Computed values

optB86b-vdW predicts that Si2HBr (P3m1) has a calculated density of 2.61 g/cm³ and an energy relative to competing phases of 67 meV/atom.
r2SCAN, of the electrons alone, at long wavelengths predicts that low-temperature germanium disulphide (Fdd2) has an optical birefringence of 0.197 and a real part of the refractive index of 2.199. In experiments on GeS2 (Fdd2), the refractive index is 2.25 (orthorhombic, single crystal, least principal value, yellow light).
r²SCAN gives D88 pentatitanium trisilicide a K0 of 148 GPa. As measured, it has a bulk modulus of 140 GPa (single crystal, Hill average of elastic constants measured by resonance).
r²SCAN predicts that CaEu2H5Br (R3m) has a calculated density of 5.08 g/cm³, an energy relative to competing phases of 41 meV/atom, a cohesive energy of 3.10 eV/atom and a DOS at the Fermi level of 0.16 per eV per atom.
r2SCAN, of the electrons alone, at long wavelengths predicts that Li3AlF6 (R-3c) has an optical birefringence of 0.006 and a real part of the refractive index of 1.323. As measured, Li3AlF6 (Pna21) has a refractive index of 1.3714.
GFN1-xTB (tight binding) predicts that B3 beryllium telluride has a volume of 21 Å3/atom.
SCAN predicts that MgZnO2 (P-4m2) (-2% biaxial strain in the (100) plane) has an average electron effective mass of 0.29 mₑ.
PET-OMat-S+D3(BJ) (machine-learned potential) gives a nanosheet of GeCrTe3 (R-3) (2 layers) a cleavage energy Ecl of 0.4 J/m^2.
r²SCAN gives Fe2ZnGa5 (Pnnm) (remark: the magnetic order is undecided) a maximum on-site magnetic moment of 1.61 μ_B, a volume magnetization μ0M of 0.09 T, an absolute DOS spin polarization at EF of 61 % and an energy of the lowest non-ferromagnetic order relative to the ferromagnetic state of -13 meV per magnetic atom.
r2SCANh gives Ge2AsP3 (Pnma) a volume of 23 Å3/atom.
r²SCAN gives AlO(OH) (Pmn21) a formation energy per atom of -2.5 eV/atom. When AlO(OH) (boehmite, Cmcm) is measured, the formation enthalpy is -987.4 kJ/mol (298 K).
GGA-PBEsol gives a neutral aluminum vacancy defect (site 4 of 4) in Ga2Al4PAs5 (Cm) (36-atom cell, from the pure elements) a defect formation energy of 3.8 eV.
GGA-PBEsol gives ScInN2 (R3m) a Voigt–Reuss–Hill shear modulus of 45.89 GPa, a Hill-averaged Young's modulus of 124.3 GPa, a c11 of 229.9 GPa, a c12 of 113.7 GPa and a c13 of 90.42 GPa.
phonons alone in r2SCAN, at 300 K gives YTiB4 (P6/mmm) an electron λ_mfp (300 K, r2SCAN) of 15.5 nm.
GGA-PBEsol gives Rb2Pd3Se4 (Fddd) (+1% uniaxial strain along [010]) a total energy per atom referenced to zero strain of 0.224 meV/atom and a uniaxial normal stress (compression negative) of 0.288 GPa.
r2SCAN+rVV10 predicts that RbLiBr2 (Cmcm) has a calculated density of 3.42 g/cm³, an energy relative to competing phases of 1 meV/atom and a cohesive energy of 3.22 eV/atom.
r²SCAN predicts that BaHf2O5 (Cmmm) has a calculated density of 8.46 g/cm³, an energy relative to competing phases of 100 meV/atom and a cohesive energy of 7.23 eV/atom.
HSE gives NaCuBe2O4 (C2/m) a calculated Eg^dir of 2.38 eV.
revPBE predicts that AuCuSn2 (P-3m1) has an electronic density of states near the Fermi level (within about 0.2 eV) of 0.348 states/eV per atom, an avg. Fermi velocity vF of 11.13 10⁵ m/s, a Voigt–Reuss–Hill shear modulus of 22.62 GPa, a Hill-averaged Young's modulus of 61.23 GPa, a c11 of 89.70 GPa and a c12 of 64.97 GPa.
GGA-PBEsol gives γ-TiCu a K0 of 146 GPa.
r²SCAN gives Na4Al3Ti3O12Cl (P-43n) a static relative permittivity of 5.
HSE06@PBE predicts that gallium incorporated on the silicon sublattice (site 1 of 4) in SiO2 (silicon(IV) oxide) (P1) (1 in 8) has a calculated largest energy gap near the Fermi level of 6.238 eV, a calculated energy separation between the highest filled and lowest empty states of 0.558 eV, a net magnetic moment of the simulation cell (spin only) of 1 μ_B and a largest atomic spin magnetic moment of 0.155 μ_B. Measurements on undoped SiO2 (phase not stated) find a band gap of 9.0 eV (300 K).
r²SCAN predicts that V3Co (Pm-3n) (on the lattice of V3Ir) has a min. optical phonon freq. at Γ (imag. as negative) of 151.8 1/cm.
r²SCAN predicts that BaAu4Al4 (I4/m) has a calculated density of 9.04 g/cm³, an energy relative to competing phases of 0 meV/atom, a cohesive energy of 3.98 eV/atom and a DOS at the Fermi level of 0.18 per eV per atom.